DFT results

Y3Ru2Ni (P4/mmm) by r2SCAN => mean atomic volume 19 Å³/atom
In2Ga3As4Sb (R3m, No. 160) by HSE06 => mean atomic volume 26 Å³/atom
BaAg2SiSe2S2 (C2) by r2SCAN+rVV10 => mean atomic volume 24 Å³/atom
InSnBi (P-43m, No. 215) by PBEsol => mean atomic volume 31 Å³/atom
CaScSeS (R3m, No. 160) by TM => mean atomic volume 21 Å³/atom
Hf2TcRu (Fm-3m, No. 225) by r2SCAN => mean atomic volume 17 Å³/atom
CuCmO2 (P63/mmc, No. 194) by r2SCAN+U => mean atomic volume 17 Å³/atom
CuCd2Zn3O6 (R3, No. 146) by r2SCAN => mean atomic volume 13 Å³/atom
TiRh4Zn2Ge (P4/mmm, No. 123), P4/mmm order with 67% unlike pairs by SevenNet-l3i5 (machine-learned potential) => mean atomic volume 14 Å³/atom
Zn3Fe2Ga4Te12 (I-42m) by r2SCAN+rVV10 => mean atomic volume 30 Å³/atom
CdSnGeZnSe4 (Pm, No. 6) by r2SCAN => mean atomic volume 27 Å³/atom
CuCo2Fe3(PO4)6 (R3, No. 146) by r2SCAN+U => mean atomic volume 12 Å³/atom
YScCr2O8 (I-4m2) by PBEsol => mean atomic volume 12 Å³/atom
Ge4SSeTe2 (R-3m, No. 166) by PET-MAD-S 1.6 (machine-learned potential) => mean atomic volume 24 Å³/atom
Cs2Ag2MgBr6 (R-3m, No. 166) by r2SCAN+rVV10 => mean atomic volume 33 Å³/atom
Y2Ag5Si2 (P4/mmm, No. 123) by PBEsol => mean atomic volume 19 Å³/atom
Zr2Hg (I4/mmm, No. 139) by r2SCAN => mean atomic volume 22 Å³/atom
LaTiSb2 (P4/nmm, No. 129) by r2SCAN+rVV10 => mean atomic volume 27 Å³/atom
Ta6C5 (C2/m, No. 12) by r2SCAN => mean atomic volume 12 Å³/atom
Ir2AuZn3 (P2/m, No. 10) by HSE06 => mean atomic volume 14 Å³/atom
Rb2W3O9(TeO3) (P31c, No. 159) by r2SCAN+rVV10 => mean atomic volume 15 Å³/atom; vs expt.: volume 15.46 Å³/atom (diffraction)
perovskite KMgH3 by r2SCAN+rVV10 => mean atomic volume 13 Å³/atom; vs expt.: volume 13.04 Å³/atom (diffraction)
MgNi2In (P4/mmm) by r2SCAN+SOC => mean atomic volume 14 Å³/atom
Au4CuIn (C2/m, No. 12) by HSE06 => mean atomic volume 17 Å³/atom